DFT results

Formula  Space group  Case  lab value  Theory  Remark  Result
ZnV$_2$Te$_4$  I4$_1$/amd, No. 141  -  -  DFT-HSE06  -  theoretical band gap 0.00 eV
SrLiBi  P$\bar{6}$m2, No. 187  -  -  DFT-PBEsol  -  shear modulus (VRH average) 21.26 GPa; Young's modulus (Voigt–Reuss–Hill average) 51.74 GPa; C$_{11}$ 71.10 GPa; C$_{12}$ 17.29 GPa; C$_{13}$ 8.74 GPa
AlSn$_4$Sb$_5$  R3m, No. 160  -  -  r2SCAN+rVV10  -  number of 3p electrons per aluminum atom in filled states 1.9; number of 5s electrons per tin atom in filled states 1.6; mean energy of the filled tin 5s states measured from the valence band edge -7.11 eV; number of 5p electrons per tin atom in filled states 2.4; mean energy of the filled tin 5p states measured from the valence band edge -3.02 eV; number of 5s electrons per antimony atom in filled states 1.6
hafnon (HfSiO$_4$)  -  silicon–oxygen divacancy  -  DFT-HSE06  v_O–v_Si can rearrange into a lower defect  μ$_{spin}$(q = -2) 0 Bohr magnetons; μ$_{spin}$(q = -3) 1 Bohr magnetons
AgCuI$_2$  Pmn2$_1$, No. 31  -  -  r2SCAN+rVV10 shifted to the HSE06 gap  -  theoretical excess of the optical onset over the energy gap 0.04 eV; threshold energy for direct absorption of 10 per micrometer 3.94 eV; direct contribution to the absorption coefficient at 589 nm 0.00 per μm; ideal solar conversion efficiency of a 0.5 micron thick PV cell without phonon-assisted absorption 12.6 %
Ba$_5$Bi$_2$O$_2$  C2/m, No. 12  positive charge carriers (holes)  -  HSE06+SOC  -  thermopower at 600 K for a doping level of 1e+18 cm⁻³ 688 μV/K; thermopower at 600 K for a doping level of 1e+19 cm⁻³ 490 μV/K; thermopower at 600 K for a doping level of 1e+20 cm⁻³ 295 μV/K; thermopower at 600 K for a doping level of 1e+21 cm⁻³ 109 μV/K
NiSnTe$_4$  P2/m, No. 10  -  -  r2SCAN+rVV10  -  volume-normalized absorption cross section of a small nanosphere in water (400–700 nm) 19 μm²/μm³; volume-normalized absorption cross section of a small nanosphere in water (700–1350 nm) 3.8 μm²/μm³
La$_5$B$_2$O$_2$N$_4$  C2/m, No. 12  -  -  DFT-r2SCAN  -  elastic constant C$_{46}$ 2.8 GPa
Cd2SeS  I-42d  electrons  -  HSE06+SOC  -  thermopower at 900 K for a doping level of 1e+18 cm⁻³ -391 μV/K; thermopower at 900 K for a doping level of 1e+19 cm⁻³ -204 μV/K; thermopower at 900 K for a doping level of 1e+20 cm⁻³ -71 μV/K
FeZrSbO$_6$  P312, No. 149  -  -  r2SCAN+U shifted to the HSE06 gap  -  RI (long-wavelength limit) 2.08; electronic part of the relative permittivity (ε$_{el}$) 4.33; refractive index at 589 nm 2.14; birefringence Δn at long wavelengths 0.053; optical birefringence at 589 nm 0.054; Abbe number 24
NbZnGa  Amm2, No. 38  -  -  DFT-r2SCAN  -  mean imaginary dielectric constant ε₂ due to interband transitions at wavelengths of 800 to 2500 nm 37
Co$_3$CuAl$_2$  P4mm, No. 99  (110) facet, 5.9 Å slab  -  DFT-r2SCAN  -  γ$_{surf}$ 1.75 J m-2
CsGaSBr$_2$  P$\bar{1}$, No. 2  (010) facet  -  DFT-r2SCAN  -  surface ionization potential (IP) 5.95 eV
Ca$_4$IrIn  C2/c, No. 15  -  -  DFT-r2SCAN  -  product of resistivity and electron mean free path along the least favourable axis 44.2 ×10⁻¹⁶ Ω m²
BaCeCuSe$_3$  Cmcm, No. 63  -  -  r2SCAN+rVV10  -  zz component of the Ba electric-field-gradient tensor in its principal axis system 2.93 ×10²¹ V/m²; EFG asymmetry (Ba) 0.80; Ba quadrupolar coupling magnitude 16.7 MHz; highest-frequency Ba NQR line 9.20 MHz; zz component of the Cu electric-field-gradient tensor in its principal axis system -1.49 ×10²¹ V/m²; EFG asymmetry (Cu) 0.24
C$_{15}$H$_{10}$Br$_4$N$_2$  P$\bar{1}$, No. 2  -  -  r2SCAN+SOC  -  spin-splitting energy ΔE (VB) 0.00 meV; VB spin-splitting coefficient α 0.00 eV Å; spin splitting of the conduction band 0.00 meV; SOC-induced spin-splitting parameter α (conduction band) 0.00 eV Å
lithium cobalt oxide (10$\bar{1}$4)/indium phosphide (110) junction  -  -  -  r2SCAN+rVV10 with HSE06 band edges  -  valence-band offset (film minus the substrate) -0.977 eV; conduction-band offset (film minus the substrate) 1.89 eV
Zr$_4$O$_5$N$_2$  I4cm, No. 108  300 K  -  DFT-r2SCAN  -  50% thermal conductivity accumulation frequency at 100 nm grain size 79 cm⁻¹; 90% thermal conductivity accumulation frequency at 100 nm grain size 235 cm⁻¹
wulfenite (PbMoO$_4$)  I4$_1$/a, No. 88  -  C33 = 92 GPa (ultrasound velocities), C44 = 26.7 GPa (wulfenite, 298 K), C66 = 35.4 GPa (wulfenite, single crystal, 298 K)  PBE+U  -  C$_{33}$ 84.6 GPa; C$_{44}$ 22.7 GPa; C$_{66}$ 32.4 GPa
BeZnGe$_2$As$_4$  I$\bar{4}$, No. 82  vacancy on the arsenic sublattice, growth conditions giving the lowest defect formation energy  -  r2SCAN with HSE06 band edges  further charges may be stable  defect formation energy at the valence band maximum (q = 0) 1.91 eV; defect formation energy at the valence band maximum (q = -1) 2.42 eV; defect formation energy at the valence band maximum (q = -2) 4.02 eV; defect formation energy at the valence band maximum (q = -3) 5.29 eV
MnInCr$_4$Se$_8$  F$\bar{4}$3m, No. 216  -  -  DFT-r2SCAN  -  centroid of the occupied Cr 3d PDOS (E$_F$ = 0) -3.00 eV; number of 4p electrons per selenium atom in filled states 4.7; centroid of the occupied Se 4p PDOS (E$_F$ = 0) -3.92 eV
In$_{13}$P$_{11}$S$_3$  P3, No. 143  -  -  DFT-HSE06  -  theoretical band gap 1.09 eV
LaY$_2$Si$_4$  Immm, No. 71  -  -  DFT-r2SCAN  -  atomic volume 21.6 Å3/atom
Sr$_2$Ca$_2$Sb$_2$O  I4/mmm, No. 139  300 K  -  r2SCAN+rVV10  -  median mean free path of heat-carrying phonons 27 nm; median phonon group velocity (heat-carrying modes) 2.5 km/s; median phonon scattering time for heat-carrying modes 11 ps
GeSe$_2$  I4$_1$/amd, No. 141  -  -  DFT-HSE06  -  lowest ω$_{opt}$(Γ) (< 0 if imaginary) -83.12 cm⁻¹
Tb$_3$WO$_6$(BO$_3$)  P6$_3$, No. 173  terbium-site cerium  -  DFT-HSE06  further charges may be stable; 4f levels left out  ε(+/0) − E$_v$ 2.58 eV; E$_c$ − ε(+/0) 2.28 eV
Ni3Pt3Sn2  Pmmm  -  -  DFT-r2SCAN  -  nearest-neighbour bond length d(Ni–Sn) 2.69 angstrom; nearest-neighbour bond length d(Ni–Pt) 2.70 angstrom; smallest platinum–platinum separation d$_{min}$ 2.74 angstrom
MgAgAs-type ScAuSn  -  -  -  r2SCAN+SOC  The undoped crystal's own electrons and holes change the coefficient by 10 μV/K or more up to 10¹⁹ per cm³ at 300 K, up to 10²⁰ at 600 K and up to 10²⁰ at 900 K, and the second set's often at heavier doping and lower temperature too. Those values, of which some even have their sign reversed, hang on the gap, and on giving electrons and holes the same relaxation time. r2SCAN usually makes a gap too narrow. HSE06 gives these bands a gap of 0.17 eV  intrinsic Seebeck coefficient at 300 K with DOS scattering 88 μV/K; intrinsic Seebeck coefficient at 600 K with DOS scattering 53 μV/K; intrinsic Seebeck coefficient at 900 K with DOS scattering 40 μV/K
C$_4$H$_4$TlI$_3$N$_2$  P$\bar{1}$, No. 2  at 4 GPa  -  rVV10  -  m$_e$* 0.73 m₀
Th$_2$Cu$_7$Ga$_3$  P2/m, No. 10  -  -  phonons alone in r2SCAN, at 300 K  -  electron λ$_{mfp}$ (300 K, r2SCAN) 6.4 nm
MnSn2S4  Cmmm  -  -  DFT-r2SCAN  -  centroid of the occupied S 3p PDOS (E$_F$ = 0) -3.29 eV
Na$_2$VAs$_2$  Ibam, No. 72  -  -  r2SCAN+SOC  -  m$_L$(V) with spins along the c direction -0.037 Bohr magnetons